First-principles data

With PBEsol, we obtain for rhombohedral TiBaO3 (space group R3m) (ε_biax = +1.6% in the (11-20) plane, all other strains zero) (remark: without LO-TO splitting) a top zone-centre optical mode of 535 cm^-1. As measured, unstrained TiBaO3 (R3m) has a highest zone-centre phonon of 522 cm⁻¹ (single crystal, Raman scattering). Calculations on Ir2HfBa3O9 (space group P63/mmc) with r2SCAN yield a phonon band centre of 305 cm^-1, a Debye temperature ΘD based on the mean phonon frequency ⟨ω⟩ of 586 K, a max. phononic bandgap width of 95 cm^-1, an E_ZPE of 56.8 meV/atom and a specific heat cv at 298 K of 0.271 J g⁻¹ K⁻¹. Calculations on DyFrTe4 (space group P4/nbm) with r2SCAN+rVV10 yield a shortest Te–Te bond length of 2.80 angstrom, a nearest-neighbour Dy–Te distance of 3.19 angstrom and a nearest-neighbour Fr–Te distance of 3.97 angstrom. With HSE06, we obtain for Fe2Zn3GeS8 (space group P-421c) a computed minimum vertical gap between the valence and conduction bands of 2.35 eV. With r2SCAN, we obtain for TaTi2C3 (space group P-3m1) an intrinsic resistivity at 300 K of 16.2 uOhm cm. Calculations on the trigonal PtSe2(0001)/CdI2-type PdTe2(0001) interface with r2SCAN+rVV10 yield a work of separation W_sep of 0.330 J/m2, a minimum distance across the interface d_min of 3.35 angstrom and a ΔΦ (PtSe2 relative to PdTe2) of 0.109 eV. With r2SCAN, we obtain for Ti6C2O2N (space group C2/m) an elastic stiffness C46 of 5.6 GPa. With r2SCAN, we obtain for Mg3PtIn3Ge2 (space group P-62m) a computed band gap with SOC of 0.00 eV. With r2SCAN+SOC, we obtain for n-type carriers in SnNa4S4 (space group P-421c) a thermoelectric power at 600 K and a carrier density of 1e+18 cm⁻³ of -454 μV K⁻¹, a thermoelectric power at 600 K and a carrier density of 1e+19 cm⁻³ of -261 μV K⁻¹ and a thermoelectric power at 600 K and a carrier density of 1e+20 cm⁻³ of -99 μV K⁻¹. With mBJ, we obtain for BaSiSb2O8 (space group C2/m) (in the unit cell of BaSiP2O8) an effective mass of electrons of 0.63 mₑ. With r2SCAN+U shifted to the HSE06 gap, we obtain for Ruddlesden-Popper Fe2Sr3O6 a long-wavelength refractive index of 2.01, a high-frequency dielectric constant ε∞ of 4.06, a n(589 nm) of 2.08, a double refraction at long wavelengths of 0.073, a birefringence (λ = 589 nm) of 0.097 and an Abbe number (νd) of 19. With r2SCAN, we obtain for gamma-TeO2 a frequency-pressure slope of the highest phonon mode of 2.1 cm-1/GPa, a −d ln ω_max/d ln V of 0.07, a minimum of −∂ln ωi/∂ln V over modes with ωi ≥ 50 cm-1 of -0.03 and a K0 of 28 GPa. Experimentally, TeO2 (paratellurite, P41212) has a bulk modulus of 43.7 GPa (298 K, adiabatic). With r2SCAN, we obtain for a neutral Zr vacancy in ZrTiZn4 (space group F-43m) (24-atom cell) (remark: doubtful) a net μ_spin per cell of 8.341 Bohr magnetons. With HSE06, we obtain for the (110) YK2O6I surface (space group Fm-3m) (11.6-Å-thick slab) a nearest-neighbor distance averaged over all atoms of 2.063 angstrom, a geometric slab thickness excluding atomic radii of 11.27 angstrom and a minimum atomic pair distance r_min of 1.793 angstrom. With r2SCAN+rVV10, we obtain for amorphous As24Sb7S69 (remark: a learned potential made the glass) a volumetric mass density of 3.01 g/cm3. Calculations on Cs2LiCu3F12 (space group R-3m) with HSE06 yield a computed bandgap of 2.98 eV.